formula	space group	system	theory	remark	result	experiment
SrV2O6	P-31m	-	r2SCAN shifted to the HSE06 gap	-	long-wavelength refractive index 2.36; electronic contribution to the dielectric constant 5.55; real part of the complex refractive index at 589 nm 2.52; long-wavelength birefringence 0.219; optical anisotropy Δn (589 nm) 0.296; Abbe number 9.8	-
In4N2PAs	Cm	-	hybrid DFT (HSE06)	-	DOS near EF (about ±0.4 eV) 0.092 states/eV per atom	-
langasite-type La3Zn3Ge2SbO14	-	-	r2SCAN+U, at the ground state's structure	-	estimated energy separation from the Ce³⁺ 5d state to the conduction band minimum -0.17 eV	-
NaHSO4·H2O	Cc	(010) surface, ending in O (out of HO) over H (out of HO) and H	DFT (r2SCAN)	-	surface energy γ 0.22 J/m^2	-
PdTeBrCl	P-1	-	rev-vdW-DF2	-	cell volume per atom 25.1 A^3/atom	-
(001)-oriented C8H4N4O2Pb surface	C222_1	outermost layer 2 H, subsurface O, from the bulk band edges	r2SCAN+rVV10	-	surface electron affinity 2.82 eV	-
Ag2In2TeS3	C2	-	DFT (r2SCAN)	-	Kurtz–Perry effective second-harmonic generation coefficient dKP 33.1 pm/V; largest nonlinear optical coefficient d with fundamental and second harmonic polarised in the same direction 59.4 pm/V; Miller's rule coefficient Δ 0.125 pm/V	-
Li5ThO5	C2/m	-	DFT (r2SCAN)	-	principal EFG component Vzz at the Th site 65.9 ×10²¹ V/m²; Th quadrupolar asymmetry parameter ηQ 0.30; size of the Th NMR quadrupolar coupling CQ 4957 MHz; Th NQR frequency ν_NQR (highest line) 1462 MHz	-
SrRhPd2B	P4/mmm	-	DFT (r2SCAN)	-	daylight transmittance of a 10 nm film 21 %; width of the hyperbolic frequency range 0.00 eV; average interband ε₂ between 800 and 2500 nm 22	-
Hf3Zr2S4Se6	-	Bi at the Hf position (Bi_Hf) (next to 6 Se) in a sheet, site fraction 1/6	DFT (r2SCAN)	-	a 3.755 Å; b 16.47 Å; vertical height h between the lowest and highest atoms 3.421 Å; ⟨dNN⟩ (dopant site, 6-fold coordination) 2.859 Å; relative change in area per atom 1.513 %	-
crystalline Nb3MoC4 on amorphous HfSiO4 with 2 O/nm² between them	-	-	DFT (r2SCAN)	a learned potential made the glass; this method failed its lab check	EWF 5.552 eV	-
orthorhombic CdTiO3	Pnma	-	DFT (r2SCAN)	-	a 5.439 Å; b 7.641 Å; lattice parameter c 5.322 Å; density 6.255 g/cm^3; mean distance to the closest neighbouring atom 2.028 Å	a = 5.422, b = 7.62, c = 5.307 Å (295 K, neutron powder diffraction, on the paper's own axes), density 6.5 g/cm³ (orthorhombic, 298 K)
TiNiGa	P-62m	-0.5% biaxial strain in the (10-10) plane	r2SCAN+SOC	-	DOS near EF (about ±0.2 eV) 0.580 states/eV per atom; total energy per atom referenced to zero strain 0.547 meV per atom; avg. in-plane stress (+ = tension) -1.411 GPa	-
KSeO2Cl	P2_1/m	-	DFT (r2SCAN)	-	convex hull distance ΔE_hull 31 meV per atom; cohesive energy per atom 3.36 eV/atom; density 2.75 g/cm^3	-
amorphous S37.4Se30.6Ge26Si6	-	-	r2SCAN+D3	a learned potential made the glass	ΔEf -0.281 eV/atom	-
KAgSrCl4	P2_1/m	-	r2SCAN+rVV10 shifted to the HSE06 gap	-	long-wavelength refractive index 1.71; electronic contribution to the dielectric constant 2.93; real part of the complex refractive index at 589 nm 1.74; long-wavelength birefringence 0.047; optical anisotropy Δn (589 nm) 0.050; Abbe number 41	-
tetragonal AgInSe2(101)/chalcopyrite AgAlTe2(101) heterointerface, fit 2	-	-	r2SCAN+rVV10	not checked against measurements	VBM of AgInSe2 relative to AgAlTe2 -0.31 eV; CBM of AgInSe2 relative to AgAlTe2 -1.55 eV	-
YRh2Ga3	P6/mmm	-	PET-MAD-S 1.6 (machine-learned potential)	without LO-TO splitting	ω_max(Γ) 283 cm^-1	-
Pt2ZrAl	Pnma	-	DFT (r2SCAN)	-	unscreened Drude plasma frequency ħω_p 2.14 eV; minimum principal-axis bare plasma energy ħω_p,min 1.98 eV; lowest plasmon frequency 15.32 eV; solar absorptance αs (opaque) 47 %; daylight transmittance of a 10 nm film 22 %; width of the hyperbolic frequency range 0.00 eV	-
EuTi2Ir2	I4/mmm	-	PET-OMat-S (machine-learned potential)	-	shear modulus (VRH average) 40.68 GPa; Young's modulus E in the Hill approximation 110.1 GPa; elastic stiffness c11 176.1 GPa; elastic stiffness c12 110.6 GPa; elastic stiffness c13 94.88 GPa; elastic stiffness c33 174.8 GPa	-
LiSr3RuO6	R-3c	-	DFT (r2SCAN)	-	conduction-band density-of-states effective mass 10 m_e; effective density of states in the conduction band at 300 K 8.4e+20 cm⁻³; E(next same-spin CB) − E(lowest CB) 0.00 eV; effective mass of holes 9.0 m_e; mh* (DOS) 18 m_e; effective valence band density of states (300 K) 1.9e+21 cm⁻³	-
LaBi2F11	Ibam	-	DFT (r2SCAN)	-	La-5d N(EF) per eV per La atom 0.029; La-4f N(EF) per eV per La atom 0.009; Bi-6s N(EF) per eV per Bi atom 0.18; Bi-6p N(EF) per eV per Bi atom 0.014; F-2p N(EF) per eV per F atom 0.057	-
Co3OF5	Cm	-	r2SCAN+U	-	Co 3d orbital occupancy per atom 7.0; VBM-referenced center of mass of the occupied Co 3d partial DOS -3.09 eV; O 2p orbital occupancy per atom 5.0; VBM-referenced center of mass of the occupied O 2p partial DOS -2.87 eV; F 2p orbital occupancy per atom 5.7; VBM-referenced center of mass of the occupied F 2p partial DOS -4.55 eV	-
BaAu2Bi2	P2_1/m	-	DFT-LDA	doubtful: it includes the strain energy of another functional's geometry	heat of formation -0.50 eV/atom	-
SrMg2In4Al	R-3m	-	DFT (r2SCAN)	-	N(EF) 0.40 per eV per atom	-
MgAlIn2	I-4m2	+3% biaxial strain in the (001) plane	DFT (PBEsol)	without LO-TO splitting	ω_max(Γ) 203 cm^-1	-
SrIr2Zn9	I4_1/amd	-	DFT (r2SCAN)	-	volume-normalised absorption cross-section of a small spherical particle in water over 400–700 nm 17 μm²/μm³; volume-normalised absorption cross-section of a small spherical particle in water over 700–1350 nm 4.4 μm²/μm³	-
Zr3Pd2Zn	P4mm	-	DFT (r2SCAN)	-	average Bader volume of Zr 16.9 Å³; average Bader volume of Pd 21.8 Å³; average Bader volume of Zn 15.8 Å³	-
Y2IrAu	Fm-3m	-	DFT (r2SCAN)	-	mean net atomic charge of Y from Bader analysis 1.71 e; mean net atomic charge of Ir from Bader analysis -1.97 e; mean net atomic charge of Au from Bader analysis -1.45 e	-
CoSnF6	R-3	-	vdW-DF-cx	doubtful: the gap is so narrow that the bands may be crossed or inverted	calculated Eg 0.09 eV	-
LiFePO4	Cmcm	300 K	r2SCAN+U	-	lattice thermal conductivity κL 6.7 W/(m·K); lattice thermal conductivity κ_pure of isotopically pure material 6.7 W/(m·K); phonon thermal conductivity for a grain size of 100 nm 5.1 W/(m·K); lattice thermal diffusivity 2.4 mm²/s; volumetric heat capacity at constant volume 2.78 MJ/(m³ K); heat-capacity-weighted anharmonic linewidth (% of frequency) 3.3	-
BaAu2(SO4)4	C2/m	n-type conduction	r2SCAN + spin-orbit coupling	The electrons are so heavy that they may hop rather than move in bands, which the calculation assumes	peak thermoelectric power factor per relaxation time at 300 K 2.6 ×10¹⁰ W/(m K² s); peak thermoelectric power factor per relaxation time at 600 K 2.8 ×10¹⁰ W/(m K² s); peak thermoelectric power factor per relaxation time at 900 K 2.9 ×10¹⁰ W/(m K² s)	-